Simulation summary

formula	symmetry	theory	result	expt.
CoS6Ti3	P-31c	DFT-r2SCAN	log moment slope with log volume 1.38; hydrostatic bulk modulus 69.5 GPa	-
NiSiV6	Pm-3	DFT-r2SCAN	log moment slope with log volume 1.38; hydrostatic bulk modulus 206 GPa	-
Al2CrRh4Sc	P4/mmm	DFT-r2SCAN	log moment slope with log volume 0.71; hydrostatic bulk modulus 191 GPa	-
IrLa2Ni4Sn3	P-4m2	DFT-r2SCAN	log moment slope with log volume 5.46; hydrostatic bulk modulus 111 GPa	-
Al2O7V2	C2/c	r2SCAN+U	log moment slope with log volume 0.06; hydrostatic bulk modulus 128 GPa	-
CoIr2Ta	P4/mmm	DFT-r2SCAN	log moment slope with log volume 3.84; hydrostatic bulk modulus 274 GPa	-
La5Sr	P4/mmm	DFT-r2SCAN	log moment slope with log volume 1.39; hydrostatic bulk modulus 19.9 GPa	-
Fe2Ni	Cmcm	DFT-r2SCAN	log moment slope with log volume 0.41; hydrostatic bulk modulus 185 GPa	Fe2Ni (alloy, Fm-3m): bulk modulus 101.6 GPa (298 K, adiabatic)
AlFe4V3	Pmmm	DFT-r2SCAN	log moment slope with log volume 2.87; hydrostatic bulk modulus 88.6 GPa	-
CFe3Mo3	Fd-3m	DFT-r2SCAN	log moment slope with log volume 1.15; hydrostatic bulk modulus 229 GPa	-
As4Fe3Ni	Pm	DFT-r2SCAN	log moment slope with log volume 2.29; hydrostatic bulk modulus 98.7 GPa	-
MnRhPd6	C2/m	DFT-r2SCAN	log moment slope with log volume 0.90; hydrostatic bulk modulus 176 GPa	-
AlB4Cr3	Pmmm	DFT-r2SCAN	log moment slope with log volume 4.48; hydrostatic bulk modulus 221 GPa	-
Y4Al2S	C2/m	DFT-r2SCAN	log moment slope with log volume 0.76; hydrostatic bulk modulus 64.7 GPa	-
BiCe2N	P4/nmm	r2SCAN+rVV10	log moment slope with log volume 0.32; hydrostatic bulk modulus 61.0 GPa	-
CrN	I4/m	DFT-r2SCAN	log moment slope with log volume 2.32; hydrostatic bulk modulus 88.3 GPa	CrN (Pnma): bulk modulus 243 GPa (zero-pressure modulus from compression)
Co4Ga5Mn	P4/mmm	DFT-r2SCAN	log moment slope with log volume 1.97; hydrostatic bulk modulus 153 GPa	-
CoGeO6Ru	P-31c	r2SCAN+U	log moment slope with log volume 0.07; hydrostatic bulk modulus 149 GPa	-
GaY2	Pnma	DFT-r2SCAN	log moment slope with log volume 0.37; hydrostatic bulk modulus 57.2 GPa	-
CrGa2V5	P-4m2	DFT-r2SCAN	log moment slope with log volume 2.46; hydrostatic bulk modulus 128 GPa	-
Al4Cu3Mn	P4/mmm	DFT-r2SCAN	log moment slope with log volume 1.09; hydrostatic bulk modulus 128 GPa	-
Sc3Zr	Imm2	DFT-r2SCAN	log moment slope with log volume 0.49; hydrostatic bulk modulus 65.0 GPa	-
CuGa3Ti5	P63/mcm	DFT-r2SCAN	log moment slope with log volume 4.09; hydrostatic bulk modulus 123 GPa	-
AlMnPd6	P4/mmm	DFT-r2SCAN	log moment slope with log volume 0.37; hydrostatic bulk modulus 171 GPa	-
Al4IrNiRh2	R-3m	DFT-r2SCAN	log moment slope with log volume 1.34	-
FePPt	P4/nmm	DFT-r2SCAN	log moment slope with log volume 3.37; hydrostatic bulk modulus 148 GPa	-
VPtGe	P21/m	DFT-r2SCAN	log moment slope with log volume 2.54; hydrostatic bulk modulus 167 GPa	-
CrTe6Ti2	C2/m	r2SCAN+rVV10	log moment slope with log volume 0.30; hydrostatic bulk modulus 30.9 GPa	-
Pd2SnTi2	R-3m	DFT-r2SCAN	log moment slope with log volume 0.65; hydrostatic bulk modulus 146 GPa	-
Ca5Pd2Si	I4/mcm	DFT-r2SCAN	log moment slope with log volume -1.54; hydrostatic bulk modulus 41.8 GPa	-
Co2ScTa	P4/mmm	DFT-r2SCAN	log moment slope with log volume 1.19; hydrostatic bulk modulus 148 GPa	-
InRhIrO6	P-31c	DFT-r2SCAN	log moment slope with log volume 0.03; hydrostatic bulk modulus 171 GPa	-